crystal & symmetry & system & functional & result & lab value \\
\hline
beta-SrSi2 & No. 141 & - & HSE06 + spin-orbit coupling & intrinsic σ/τ along the a axis at 300 K 370 ×10¹⁸ per Ω m s; intrinsic σ/τ along the a axis at 600 K 370 ×10¹⁸ per Ω m s; intrinsic σ/τ along the a axis at 900 K 380 ×10¹⁸ per Ω m s; intrinsic σ/τ along c at 300 K 170 ×10¹⁸ per Ω m s; intrinsic σ/τ along c at 600 K 170 ×10¹⁸ per Ω m s; intrinsic σ/τ along c at 900 K 170 ×10¹⁸ per Ω m s & - \\
Pd2RhY3 & No. 65 & - & r²SCAN & spectral width of the hyperbolic regime 0.00 eV; ⟨ε_2^inter⟩ (800–2500 nm) 17 & - \\
NbFeO2F4 & No. 5 & - & r2SCAN+U+rVV10 & magnetic moment 0.00 Bohr magnetons per atom & - \\
Al2YbSi2 & No. 164 & - & r²SCAN & Yb 5d projected DOS at the Fermi level (states/eV per Yb atom) 0.19; Yb 4f projected DOS at the Fermi level (states/eV per Yb atom) 1.23; Al 3p projected DOS at the Fermi level (states/eV per Al atom) 0.060; Si 3p projected DOS at the Fermi level (states/eV per Si atom) 0.13 & - \\
Pd5Ir & No. 65 & - & r²SCAN & Ir magnetic moment 0.51 μ_B & - \\
ordered Sr0.25Ca0.75Rh2 & No. 160 & - & r²SCAN & electronic density of states at the Fermi level N(E_F) 0.78 per eV per atom & - \\
CuMnCa3O5 & No. 44 & - & BLYP & magnetic moment 0.39 Bohr magnetons per atom & - \\
PuLiO2 & No. 14 & - & r²SCAN & absolute local spin moment on Pu including SOC 4.13 μ_B; total m_s (with SOC) 4.85 μB per formula unit & - \\
orthorhombic Sr2Si & - & Al_Si center & HSE & donor level (0/+) above E_v 0.14 eV; donor level (0/+) below E_c 0.68 eV; acceptor level (-/0) above E_v 0.50 eV; acceptor level (-/0) below E_c 0.32 eV & - \\
Ga5ZnIr6 & No. 65 & - & r²SCAN & calculated bandgap 0.00 eV & - \\
Os2RbO6 & No. 227 & - & LAK & average volume per atom 14.7 Å³ per atom & volume = 14.34 Å³/atom (2 K, diffraction) \\
EuKF4 & No. 62 & - & r²SCAN & Eu magnetic moment 5.88 μ_B & - \\
ScLi2RbAs2 & No. 164 & - & SG4 & lowest ω_opt(Γ) (< 0 if imaginary) 59.47 cm-1 & - \\
PdGd & No. 63 & - & r²SCAN & Gd 5d projected DOS at the Fermi level (states/eV per Gd atom) 0.86; Gd 4f projected DOS at the Fermi level (states/eV per Gd atom) 0.039; Pd 4d projected DOS at the Fermi level (states/eV per Pd atom) 0.099 & - \\
Cd2MgSb2 & No. 164 & - & r²SCAN & modulus of rigidity 16 GPa; modulus of elasticity 42 GPa & - \\
GaN & - & Mn_Ga–Si_Ga & r²SCAN & double donor level (+/2+) above E_v 0.35 eV; donor level (0/+) above E_v 1.02 eV & - \\
CoMn3Nb2 & No. 194 & - & r2SCAN+DMFT at 600 K with a fixed double counting, paramagnetic & PM-state E_gap (DMFT) 0.0 eV; largest equal-time local moment along one axis in DMFT 2.15 μ_B; largest persistent on-site moment along one axis in the paramagnetic DMFT solution 0.61 μ_B & - \\
Al4RuMg & No. 51 & - & r²SCAN & compression modulus 100 GPa & - \\
(10-1) InSb2S4F surface & No. 12 & terminated by S over SbF & r2SCAN+rVV10 & out-of-plane displacement of outer sulfur atoms (positive away from the slab centre) 0.47 angstrom & - \\
(011) ordered Sr0.5Ca1.5Sn surface & No. 26 & terminated by Sr over CaSn, from the bulk band edges & HSE & valence band maximum below the vacuum level 2.74 eV & - \\
P63/mmc Ho(0001) on P63/mmc Er(0001) & - & - & r2SCAN+rVV10 & ideal work of separation (W_sep) 2.68 J/m²; minimum atom–atom distance between film and substrate 3.46 angstrom; contact potential -0.00123 eV & - \\
CaNaF4 & No. 12 & - & r²SCAN & conduction-band effective mass along the [10−1] axis 1.2 mₑ; conduction-band effective mass along the [101] axis 22 mₑ; m_e* along b 35 mₑ & - \\
AmOBr & No. 129 & - & r2SCAN+rVV10 & per-axis rms displacement of Am atoms from equilibrium at 0 K 0.030 angstrom; per-axis rms displacement of O atoms from equilibrium at 0 K 0.056 angstrom; per-axis rms displacement of Br atoms from equilibrium at 0 K 0.047 angstrom & - \\
(100) τ4-Al3FeSi2 surface & No. 60 & nonmagnetic calculation & GGA-PBEsol & specific surface energy 1.53 J/m² & - \\
CaAs2O6 & P-31m & - & r²SCAN & number of 4s electrons per arsenic atom in filled states 0.7; band center ε_4s − E_VBM of occupied As states -9.07 eV; number of 4p electrons per arsenic atom in filled states 1.2; band center ε_4p − E_VBM of occupied As states -4.96 eV; number of 2p electrons per oxygen atom in filled states 5.0; band center ε_2p − E_VBM of occupied O states -2.18 eV & - \\
orthorhombic MoO3(100) deposited on cubic SrTiO3(110) & - & - & r2SCAN+rVV10 & ideal work of separation (W_sep) 0.328 J/m²; minimum atom–atom distance between film and substrate 2.71 angstrom; interface dipole barrier 0.214 eV & - \\
NpU3Cs3S8 & No. 166 & - & r2SCAN+rVV10 & zz component of the Cs electric-field-gradient tensor in its principal axis system -13.6 ×10²¹ V/m²; asymmetry parameter η of the Cs EFG tensor 0.60; abs(C_Q) for Cs 1.13 MHz; highest Cs NQR frequency 0.233 MHz & - \\
AlInAu3 & No. 11 & - & r²SCAN & electronic density of states at the Fermi level N(E_F) 0.26 per eV per atom & - \\
GaBiTe & No. 6 & T/K = 300 & r2SCAN+rVV10 & median group velocity v_g of the heat carriers in the most thermally resistive direction 0.78 km s⁻¹; median τ_ph (heat carriers, lowest-κ direction) 53 ps & - \\
AuMg2Ge & No. 123 & - & r²SCAN & ρλ along the worst axis 10.3 ×10⁻¹⁶ Ω m² & - \\
LaIr2As2 & P4/nmm & La 3d core level, reference: fcc lanthanum, in space group 225 & r²SCAN & initial-state core-level shift -0.52 eV & - \\
Al2MoTi3 & No. 65 & constrained to the Ti3MoGa2 lattice & r²SCAN & average nearest-neighbor distance ⟨d_NN⟩ 2.701 angstrom; mean bond length between the Al site and its 14 nearest neighbours 2.922 angstrom & - \\